First-principles data

pyrite-type PdAs2(111) contact to orthorhombic Sr2Ge(001) by r²SCAN+rVV10 with HSE06 band edges (remark: this method failed a lab check: a barrier's change between two metals on one substrate) -> electron barrier 0.52 eV, hole barrier 0.26 eV
trigonal Al3KP4Sn(11-20) slab (space group P3m1) by r²SCAN+rVV10 -> work function 4.2 eV
orthorhombic F8K2Re (space group Pnma) by DFT (r2SCAN) -> mean spins with what they induce (Re) 1 μB
tetragonal LaO6SrTi2 (space group I-42m) by r²SCAN-L -> theoretical band gap 0.0 eV
rhombohedral AlAu2La (space group R-3m) by DFT (r2SCAN) -> theoretical band gap with spin-orbit coupling 0.00 eV
tetragonal BeP2Si (space group P-4m2), temperature: 300 by DFT (r2SCAN) -> lattice thermal conductivity along c at 300 K by the Boltzmann equation in r2SCAN 115.50 W/(m K)
pyrite-type CoTe2 by DFT (r2SCAN) -> volume 21 Å³ per atom [lab value: CoTe2 (Pnnm): volume = 21.60 Å³/atom (diffraction)]
orthorhombic MoN (space group Pnma), -0.8% uniaxial strain along [001] by DFT (r2SCAN) -> volume 10 Å³ per atom [lab value: unstrained MoN (P63mc): volume = 10.01 Å³/atom (diffraction)]
tetragonal GePb4S5 (space group I4) by DFT-PBEsol -> theoretical band gap 0.5 eV
orthorhombic S2Si by HSE06+BSE -> binding energy of the lowest direct exciton 1.295 eV, reflectance at 589 nm 13.20 %, refractive index at 589 nm 2.142
ordered Hf0.5Zr0.5O2 (space group Pc), pair made of La replacing Hf and Y replacing Zr (La_{Hf}–Y_{Zr}), an ordered alloy by PBE0 (remark: the host may rearrange around La_Hf–Y_Zr(+1)) -> transition level above valence band (+1/0) 0.95 eV
orthorhombic AuCsSSe (space group Pmc2_1), 2 + 2 superlattice by DFT (r2SCAN) (remark: doubtful) -> hole mass (harmonic mean over directions) 1.176 m_e
trigonal LaPdRhSn (space group P-3m1) by DFT (r2SCAN) -> bulk modulus 83 GPa
cubic MgSe2(100) with a cubic KBr(100) overlayer by r²SCAN+rVV10 with HSE06 band edges -> valence offset (film less substrate) -1.83 eV, conduction offset (film less substrate) 1.02 eV
Ga2GeO5 (space group Pnnm), electrons by HSE06 with spin–orbit coupling -> Seebeck coefficient at 900 K (doping 1e+18 per cm³) -491 μV/K, Seebeck coefficient at 900 K (doping 1e+19 per cm³) -296 μV/K, Seebeck coefficient at 900 K (doping 1e+20 per cm³) -123 μV/K
triclinic Cl5CoFSn (space group P1), at 2 GPa by PET-OMat-S (machine-learned potential) -> lowest optical phonon at the zone centre (negative if imaginary) 85.68 cm⁻¹
cubic FeIrK2O6 (space group Fm-3m) by r²SCAN+U -> electrons per atom (filled shells, K 3p) 5.9, band centre from the Fermi level (filled shells, K 3p) -11.55 eV, electrons per atom (filled shells, Fe 3d) 5.7, band centre from the Fermi level (filled shells, Fe 3d) -6.01 eV, electrons per atom (filled shells, Ir 5d) 5.9, band centre from the Fermi level (filled shells, Ir 5d) -5.83 eV
monoclinic C4NbTaV2 (space group P2/m) by DFT (r2SCAN) -> volume 10 Å³ per atom
SrMg11Ni (space group C2/m) by DFT (r2SCAN) (remark: metallic, and in good metals electrons carry most of the heat) -> bulk over shear modulus 2.14, longitudinal sound speed 5.30 km/s, transverse sound speed 2.85 km/s, mean sound speed 3.18 km/s, Debye temperature 332 K, minimum lattice thermal conductivity 0.76 W/(m K)
orthorhombic ordered In0.75Ga0.25As (space group Amm2) by mBEEF (remark: doubtful: it includes the strain energy of another functional's geometry) -> energy of formation -0.3 eV per atom
tetragonal GaMg7 (space group I4/mmm) by DFT (r2SCAN) -> volume 21 Å³ per atom
orthorhombic AgCl4Cu2Rb (space group I222) by r²SCAN+rVV10 -> energy above hull 43 meV/atom, cohesive energy 3.22 eV/atom, density 3.85 g/cm³
monoclinic PaRb5Se5 (space group C2/m) by r²SCAN shifted to the HSE06 gap with spin–orbit coupling -> theoretical onset above band gap 0.00 eV, onset of direct absorption at 10 per μm 3.05 eV, direct absorption at 589 nm 0.00 per μm, efficiency of an ideal solar cell 0.5 μm thick by direct absorption 15.1 %
4H-CSi (space group P6_3mc), Ge interstitial migration, q = +2 by DFT (r2SCAN) -> migration barrier (within the (0 0 1) plane) 2.06 eV, upper bound on the migration barrier (in all three dimensions) 2.49 eV